AFQMC predicts that cadmium aluminum oxide (P-42m, no. 111) has a cohesive energy of 5.357 eV/atom. r2SCAN+U+rVV10 gives Cl5Fr3Mn (I4/mcm, no. 140) a m_n* parallel to the (001) plane of 0.38 m_0 and a c-axis electron effective mass of 0.35 m_0. r2SCAN+rVV10 gives pyrochlore yttrium dititanate a lattice constant a of 10.072 angstrom. Experimentally, it has a = 10.089 Å (powder X-ray diffraction). hybrid DFT (HSE06) predicts that F-43m BeTe(110)/P-4m2 Ga2AsP(100) [zincblende (110)], coincidence cell 3 (remark: this method missed its lab check) has a hole barrier from BeTe into Ga2AsP of -0.01 eV and an electron barrier from Ga2AsP into BeTe of 0.60 eV. r2SCAN+D3(BJ) predicts that ordered WTe1.75S0.25 (Pm, no. 6) (under biaxial strain of +0.75% in the (001) plane) has a maximum first-shell bond length around tungsten of 2.931 angstrom and an out-of-plane strain ε_⊥ for the (001) orientation of -0.760 %. DFT (r2SCAN) gives the (110) surface of Sc2AuZn (P4/mmm) (ending in AuZn over 2 Sc and, on the other side, ending in 2 Sc over AuZn) a mean surface energy γ of 1.67 J/m2 and a mean direction-averaged surface stress (tensile positive) of 0.6 N/m. DFT (r2SCAN) predicts that Ga2V5Zn2 (C2/m, no. 12) has a net magnetization of 0.00 Bohr magnetons per atom. r2SCAN+rVV10 gives Pu2H2I3Br (P3m1) a mean net atomic charge of Pu from Bader analysis of 1.74 e, a mean net atomic charge of H from Bader analysis of -0.58 e, a mean net atomic charge of I from Bader analysis of -0.56 e and a mean net atomic charge of Br from Bader analysis of -0.65 e. PET-OMat-S (machine-learned potential) predicts that AuGa4Ru2 (I4/mmm, no. 139) (remark: without LO-TO splitting) has a highest phonon wavenumber at q = 0 (without LO–TO splitting) of 233 cm-1. PET-OMat-S (machine-learned potential) gives HgPbSe2 (P-4m2) (+1% biaxial strain in the (110) plane) a strain energy of 0.413 meV/atom and a mean in-plane normal stress in the tension-positive convention of 0.194 GPa. DFT (PBEsol) gives GeIn4S3 (I4/mmm, no. 139) (uniaxial [100] strain of -1%) a softest optical mode frequency at q = 0 (negative if unstable) of 47.36 cm-1. DFT (r2SCAN) predicts that NiS2Zr6 (P-62m, no. 189) has an absorption cross section per unit volume of a small sphere in water from 400 to 700 nm of 14 μm²/μm³ and an absorption cross section per unit volume of a small sphere in water from 700 to 1350 nm of 3.8 μm²/μm³.